Simulation summary

[r2SCAN+rVV10] CuI(10-10) surface (space group P-3m1), outermost layer CuI, subsurface CuI, from the bulk band edges: surface ionization energy = 5.4 eV; vs observed: CuI (F-43m): surface ionisation energy 5.2 eV
[HSE06 hybrid DFT] Ag₂HgGeTe₂Se₂(110) surface (space group C2), outermost layer half a layer of Hg, subsurface Se, from the bulk band edges: surface ionization energy = 5.3 eV
[HSE06 hybrid DFT] C11H10Cl2CuIN2S2 (space group P-1), (010) surface, ending in HCl over H, from the bulk band edges: surface ionization energy = 5.6 eV
[r2SCAN+rVV10] MnC₂O₆ (space group R-3), isolated sheet, 1-layer-thick film: surface ionization energy = 8.1 eV
[HSE06 hybrid DFT] CaAgSb(10-10) surface (space group P6₃mc), outermost layer AgSb, subsurface 2 Ca, from the bulk band edges: surface ionization energy = 4.2 eV
[r2SCAN meta-GGA] beta-CaB₄O₇(100) surface, outermost layer B, subsurface 2 O, from the bulk band edges: surface ionization energy = 8.2 eV
[r2SCAN+rVV10] InAl₂Sb₃(010) surface (space group Cc): surface ionization energy = 5.0 eV
[r2SCAN meta-GGA] RbSc₂F₇(100) surface (space group Cmmm): surface ionization energy = 9.3 eV
[r2SCAN meta-GGA] B₂AsP(001) surface (space group I-42d), outermost layer half a layer of B, subsurface AsP, from the bulk band edges: surface ionization energy = 5.0 eV
[r2SCAN+rVV10] Ag₂Ga₂TeSe₃(110) surface (space group C2), outermost layer Te, subsurface Ga, from the bulk band edges: surface ionization energy = 5.4 eV
[HSE06 hybrid DFT] Ba₂GeSb₄S₁₀(101) surface (space group P4₂/mbc), outermost layer S, subsurface half a layer of Ba, half a layer of S, half a layer of Ba, SbS, Sb and SbS, from the bulk band edges: surface ionization energy = 5.0 eV
[r2SCAN+U] SrFe3(P2O7)2 (space group P21/c), (010) surface, ending in O (out of FeO2) over O, P, O, FeO (out of FeO2) and O, from the bulk band edges: surface ionization energy = 7.3 eV
[HSE06 hybrid DFT] Ag₃F₈(010) surface (space group P2₁/c), outermost layer F, subsurface Ag and F, from the bulk band edges: surface ionization energy = 11.1 eV
[r2SCAN+rVV10] antifluorite Rb₂O(111) surface, outermost layer Rb, subsurface O, from the bulk band edges (remark: The ionisation energy lies outside the usual range, so it may be wrong): surface ionization energy = 1.7 eV
[HSE06 hybrid DFT] LiSrBi(001) surface (space group Pnma), outermost layer Li, subsurface Bi, from the bulk band edges: surface ionization energy = 2.9 eV
[r2SCAN+rVV10] PdH₂S₄O₁₄(100) surface (space group P2₁/c), outermost layer H, subsurface O, from the bulk band edges: surface ionization energy = 7.5 eV
[r2SCAN+rVV10] Bi₃AsS₆(130) surface (space group Cmc2₁), outermost layer 2 S, subsurface Bi, from the bulk band edges: surface ionization energy = 5.5 eV
[r2SCAN+rVV10] VO(S₂O₇)(SO₄) (space group P-1), (010)-oriented surface, outermost layer O, subsurface O and O, from the bulk band edges: surface ionization energy = 8.8 eV
[r2SCAN+U] CoSO₄(110) surface (space group Pnma), outermost layer O, subsurface O, from the bulk band edges: surface ionization energy = 8.2 eV
[r2SCAN+rVV10] C₄H₄BrCsN₂O₃(001) surface (space group P2₁/c), outermost layer H, subsurface O, from the bulk band edges: surface ionization energy = 5.9 eV
[r2SCAN+rVV10] sphalerite (ZnS), (110)-oriented surface: surface ionization energy = 6.3 eV; vs observed: surface ionisation energy 7.5 eV ((110) face, photoemission)
[HSE06 hybrid DFT] BOS (space group P1), (01-1) surface, ending in 2 S over 2 B, from the bulk band edges: surface ionization energy = 6.1 eV
[r2SCAN+D3(BJ)] HfSSe, isolated sheet, 180°-twisted bilayer, Se-on-S stacking (remark: doubtful): ionization energy = 6.0 eV
[HSE06 hybrid DFT] YZr₄O₉(203) surface (space group P1), outermost layer ZrO, subsurface O, from the bulk band edges: surface ionization energy = 2.8 eV